DFT results

Sr3CaSe4 (Cmmm, no. 65) by r2SCAN+rVV10 → linear pressure coefficient of Eg -45.5 meV/GPa, calculated V(dE_g/dV) 2.20 eV, calculated direct-gap volume deformation potential aV 2.19 eV, bulk modulus (K) 48.3 GPa
Ba2YInS5(100) (Cmc2_1, no. 36), top layer Ba2YInS5, then Ba2YInS5, from the bulk band edges by r2SCAN+rVV10 → surface ionization energy 5.2 eV
MoFeB2 (Amm2, no. 38) by r²SCAN → elastic modulus c11 497 GPa, elastic modulus c12 111 GPa, elastic modulus c13 192 GPa, elastic modulus c22 430 GPa, elastic modulus c23 216 GPa, elastic modulus c33 504 GPa
Cd2MnPuO6 (R-3, no. 148) by r2SCAN+U → absolute difference between majority- and minority-spin VBM energies 0.96 eV, fully spin-polarised energy range at the bottom of the conduction band 0.83 eV
2H-TaTe2 (P63/mmc) by rev-vdW-DF2 → mass density 8.93 g/cm³, energy above the convex hull of competing phases 45 meV atom⁻¹, DOS at the Fermi level 1.08 per eV per atom; vs observed: TaTe2 (C2/m): density = 9.4 g/cm³
Mg2CdN2 (I4/mmm, no. 139) by HSE → calculated band gap 0.4 eV
Hf4Al3 (P6/mmm) by r²SCAN → aluminum electric field gradient (Vzz) 1.32 ×10²¹ V/m², EFG asymmetry parameter η at the Al site 0.56, magnitude of the Al quadrupole coupling constant 4.68 MHz, position of the highest-frequency peak in the aluminum NQR spectrum 1.33 MHz
CsRbMgF4 (I4mm, no. 107) by r²SCAN → electron DOS mass mde 0.50 m0, conduction band effective density of states Nc at room temperature 8.9e+18 per cm³, spacing of the two lowest CBs 0.91 eV, hole effective mass 2.9 m0, valence-band density-of-states effective mass 7.5 m0, hole effective density of states (Nv) at room temperature 5.2e+20 per cm³
Tl2AcNpSe4 (P2/m, no. 10) by r2SCAN+rVV10 → calculated Eg^dir 1.37 eV, calculated Eg (with SOC) 1.10 eV
RbNdW2O8 (C2/c, no. 15) by r²SCAN → number of 4p electrons per rubidium atom in filled states 6.0, VBM-referenced center of mass of the occupied Rb 4p partial DOS -8.17 eV, number of 5d electrons per neodymium atom in filled states 1.1, VBM-referenced center of mass of the occupied Nd 5d partial DOS -2.51 eV, number of 5d electrons per tungsten atom in filled states 3.1, VBM-referenced center of mass of the occupied W 5d partial DOS -3.66 eV
Nd3Co3Ga (Cmcm, no. 63) by r²SCAN → gallium electric field gradient (Vzz) -5.59 ×10²¹ V/m², EFG asymmetry parameter η at the Ga site 0.96, magnitude of the Ga quadrupole coupling constant 23.1 MHz, position of the highest-frequency peak in the gallium NQR spectrum 13.2 MHz
Cr2Ni9Al (P4/mmm, no. 123) by r²SCAN → volume magnetization μ0M 0.31 T, spin polarisation P(EF) 89 %
tetragonal lanthanum niobate, point defect N_{O}, in the growth regime where the defect forms most readily by r2SCAN with HSE06 band edges (remark: further charges may be stable) → formation energy with the Fermi level at midgap 1.77 eV
LaHfSn3 (P6_3/mmc, no. 194), 119Sn Mössbauer parameters by r²SCAN → Sn isomer shift relative to CaSnO3 or SnO2 1.94 mm/s, quadrupole splitting ΔEQ of Sn 0.65 mm/s, tin electric field gradient (Vzz) 6.82 ×10²¹ V/m², EFG asymmetry parameter η at the Sn site 1
Sc5AsS4 (Immm, no. 71) by r2SCAN+SOC → ΔEf -2.0 eV atom⁻¹
CoB (Cmcm) by the learned potential PET-OMATPES, at its own relaxed structure and not DFT's → V0 (MLIP-relaxed structure) 7.64 Å3/atom, formation energy ΔEf with structures relaxed and evaluated by a machine-learned interatomic potential -0.290 eV atom⁻¹, MLIP energy above competing phases (MLIP-relaxed structures) 18 meV atom⁻¹; vs observed: CoB (Pnma): volume = 7.86 Å³/atom (diffraction)